| compound | symmetry | case | theory | remark | result | experimental value |
|---|---|---|---|---|---|---|
| MoNi3 | Pm-3n, #223 | - | HISS | - | atomic volume 11.4 A^3/atom | MoNi3 (Pmmn): volume = 11.90 Å³/atom (diffraction) |
| Sc5Sb4Se | I4/m, #87 | - | r2SCAN | - | bulk elastic modulus 73 GPa | - |
| La2Ir4InGa3 | P-4m2, #115 | Tl-for-In substitution (TlIn), site fraction 1/4 | HSE06 | - | D(E) averaged from about 0.4 eV below to about 0.4 eV above E_F 0.357 states/eV per atom | - |
| CePdSn | P-62m, #189 | - | r2SCAN | - | shear modulus 42.3 GPa; Young's modulus 110 GPa; Poisson's ratio σ 0.29; density 8.66 g/cm^3; incompressibility K 88.6 GPa; elastic anisotropy index Aᵁ 0.12 | - |
| CaCoGa4 | P2_1/m, #11 | Ir-for-Co substitution (IrCo), site fraction 1/4 | HSE06 | - | D(E) averaged from about 0.4 eV below to about 0.4 eV above E_F 0.374 states/eV per atom | - |
| Ba6ThO8 | Fm-3m, #225 | - | r2SCAN | - | electron density-of-states effective mass 1.7 m_0; effective conduction band density of states (300 K) 5.4e+19 cm^-3; CB1–CB2 separation 0.00 eV; effective mass of holes 1.8 m_0; effective hole mass for density of states calculations 4.2 m_0; effective density of states at the valence band edge at 300 K 2.2e+20 cm^-3 | - |
| ordered MgHf0.5Ti0.5 | R3m, #160 | - | r2SCAN | - | reflectivity for light of wavelength 450 nm 66 %; reflectivity for light of wavelength 550 nm 75 %; reflectivity for light of wavelength 633 nm 70 %; reflectivity for light of wavelength 650 nm 70 % | - |
| β-Ge3N4 | P6_3/m, #176 | under 5 GPa | OFR2 | - | atomic volume 12.1 A^3/atom | - |
| TlFeCl3 | C2/m, #12 | - | r²SCAN+U+rVV10 | - | electron mass parallel to the b-axis 20 m_0; electron m* at 19° relative to the a axis 22 m_0; conduction-band effective mass at 19° from the normal to the (001) plane 45 m_0 | - |
| C11H8Cl2N2OS | P-1, #2 | - | r²SCAN+rVV10 | - | distance to the convex hull 301 meV/atom; cohesive energy E_c 4.99 eV/atom; density 1.68 g/cm^3 | - |
| Sc3Ga5TaO14 | P321, #150 | - | r2SCAN | - | atomic volume 11.4 A^3/atom | - |
| MnAl3 | Pmmn, #59 | - | r2SCAN | - | average Bader volume of Mn 17.1 Å³; average Bader volume of Al 13.4 Å³ | - |
| rock-salt GeS | Fm-3m, #225 | - | r2SCAN | - | computed band-gap energy 0.00 eV | GeS (orthorhombic distorted rocksalt, Pnma): band gap = 1.7 eV |
| BaPd2Ga | R-3m, #166 | - | r2SCAN | metallic, and in good metals electrons carry most of the heat | electronic thermal conductivity from the Wiedemann–Franz law at 300 K 28 W/(m K); B/G 3.04; longitudinal sound velocity v_L 3.40 km/s; transverse wave speed c_T 1.63 km/s; mean sound speed 1.83 km/s; Debye temperature (Θ_D) 190 K; theoretical minimum κ_L 0.45 W/(m K) | - |
| double perovskite LiLa2OsO6 | - | - | r2SCAN | - | magnetization M 0.30 μB per atom | - |
| huntite-type PrGa3(BO3)4 | - | - | r2SCAN | - | ΔE_f -2.58 eV/atom | - |